First-principles data

At the r²SCAN+U level, Mn3 O12 P3 Pb1 (No. 74) shows a largest on-site spin moment (sphere-integrated) of 4.23 μB and a relative energy of the lowest-lying non-altermagnetic spin structure (lowest altermagnet taken as zero) of -8.1 meV per magnetic atom.
At the DFT (r2SCAN) level, intermetallic Hf₂Mn₂In (No. 65) shows a largest on-site spin moment (sphere-integrated) of 3.42 μB.
According to DFT (r2SCAN), intermetallic CrRu₅ (No. 38) has a largest on-site spin moment (sphere-integrated) of 2.23 μB.
At the DFT (r2SCAN) level, intermetallic ScMn₂Al₁₀ (No. 63) shows a largest on-site spin moment (sphere-integrated) of 2.29 μB and a relative energy of the lowest-lying non-altermagnetic spin structure (lowest altermagnet taken as zero) of -65 meV per magnetic atom.
According to r²SCAN+rVV10, barium manganese phosphide (Ba₂MnP₂) (No. 72) has a largest on-site spin moment (sphere-integrated) of 3.87 μB.
At the r²SCAN+rVV10 level, C10H8N2O8Se2V2 (P-1) shows a largest on-site spin moment (sphere-integrated) of 0.66 μB.
At the r²SCAN+U level, RaMn2O4 (P21/m) shows a largest on-site spin moment (sphere-integrated) of 3.34 μB.
According to DFT (r2SCAN), scandium chromium indium carbide (Sc₂CrInC) (No. 123) has a largest on-site spin moment (sphere-integrated) of 2.58 μB.
According to r²SCAN+rVV10, sodium cadmium uranium selenide (Na₃Cd₂USe₆) (No. 12) has a largest on-site spin moment (sphere-integrated) of 1.35 μB.
At the DFT (r2SCAN) level, intermetallic VPd₆Cu (No. 123) shows a largest on-site spin moment (sphere-integrated) of 1.47 μB.
According to DFT (r2SCAN), Am1 O4 Sb1 (No. 14) has a largest on-site spin moment (sphere-integrated) of 5.40 μB and a relative energy of the lowest-lying non-altermagnetic spin structure (lowest altermagnet taken as zero) of -0.3 meV per magnetic atom.
According to r²SCAN+U, Al1 B2 Mn2 O8 Y1 (No. 7) has a largest on-site spin moment (sphere-integrated) of 4.29 μB and a relative energy of the lowest-lying non-altermagnetic spin structure (lowest altermagnet taken as zero) of -4.4 meV per magnetic atom.
At the r²SCAN+U level, F3 O1 W1 (No. 19) shows a largest on-site spin moment (sphere-integrated) of 0.42 μB, a splitting between spin-up and spin-down bands averaged over the top 1 eV of filled states of 0.001 eV, an avg. spin splitting (CBM to CBM + 1 eV) of 0.003 eV and a relative energy of the lowest-lying non-altermagnetic spin structure (lowest altermagnet taken as zero) of 1.6 meV per magnetic atom.
According to r²SCAN+rVV10, rubidium lithium plutonium selenide (Rb₂Li₂PuSe₄) (No. 12) has a largest on-site spin moment (sphere-integrated) of 4.22 μB.
At the r²SCAN+rVV10 level, cesium ruthenium bromide (Cs₂RuBr₆) (No. 225) shows a largest on-site spin moment (sphere-integrated) of 1.43 μB.
At the r²SCAN+U+rVV10 level, potassium lithium iron chloride (KLiFe₂Cl₈) (No. 12) shows a largest on-site spin moment (sphere-integrated) of 3.90 μB.
According to DFT (r2SCAN), manganese nickel gold nitride (Mn₂NiAuN) (No. 123) has a largest on-site spin moment (sphere-integrated) of 3.34 μB and a relative energy of the lowest-lying non-altermagnetic spin structure (lowest altermagnet taken as zero) of -101 meV per magnetic atom.
According to r²SCAN+rVV10, rubidium silver plutonium selenide (Rb₂Ag₂PuSe₄) (No. 12) has a largest on-site spin moment (sphere-integrated) of 4.33 μB.
At the DFT (r2SCAN) level, K2UOs3O12 (C2) shows a largest on-site spin moment (sphere-integrated) of 0.65 μB.
At the DFT (r2SCAN) level, As2 Ba2 Cr3 O2 (No. 139) shows a largest on-site spin moment (sphere-integrated) of 3.13 μB. In experiments on it, the ordered moment is 3.3 μB (for Cr, neutron powder diffraction).
According to DFT (r2SCAN), scandium niobium germanide (ScNbGe) (No. 139) has a largest on-site spin moment (sphere-integrated) of 0.18 μB.
At the r²SCAN+U level, FeAsO4 (P6422) shows a largest on-site spin moment (sphere-integrated) of 3.83 μB. Experiment gives FeAsO4 (P21/c) an ordered moment of 4.01 μB (for Fe, 4.2 K, time-of-flight neutron powder diffraction).
At the DFT (r2SCAN) level, intermetallic Sc₃FeAu₂ (No. 123) shows a largest on-site spin moment (sphere-integrated) of 2.39 μB.
At the r²SCAN+U level, scandium molybdenum oxide (ScMoO₄) (No. 60) shows a largest on-site spin moment (sphere-integrated) of 0.55 μB and a relative energy of the lowest-lying non-altermagnetic spin structure (lowest altermagnet taken as zero) of -25 meV per magnetic atom.
According to DFT (r2SCAN), calcium manganese copper arsenide (Ca₃Mn₂Cu₂As₄) (No. 164) has a largest on-site spin moment (sphere-integrated) of 4.02 μB.
At the DFT (r2SCAN) level, ScCrAl5 (P4/mmm) shows a largest on-site spin moment (sphere-integrated) of 2.77 μB.
According to r²SCAN+U, Ca2FeTeO6 (P-1) has a largest on-site spin moment (sphere-integrated) of 3.40 μB.
At the DFT (r2SCAN) level, Co3GaGe2 (P6/mmm) shows a largest on-site spin moment (sphere-integrated) of 0.92 μB.
According to r²SCAN+rVV10, I2 Pa1 Te2 (No. 12) has a largest on-site spin moment (sphere-integrated) of 0.94 μB.
According to r²SCAN+U+rVV10, potassium cobalt ruthenium chloride (KCoRuCl₆) (No. 5) has a largest on-site spin moment (sphere-integrated) of 2.67 μB.
At the r²SCAN+rVV10 level, francium cerium cadmium selenide (FrCeCdSe₃) (No. 63) shows a largest on-site spin moment (sphere-integrated) of 1.02 μB and a relative energy of the lowest-lying non-altermagnetic spin structure (lowest altermagnet taken as zero) of -0.5 meV per magnetic atom.
At the DFT (r2SCAN) level, intermetallic CoRh₆Pt (No. 123) shows a largest on-site spin moment (sphere-integrated) of 2.28 μB.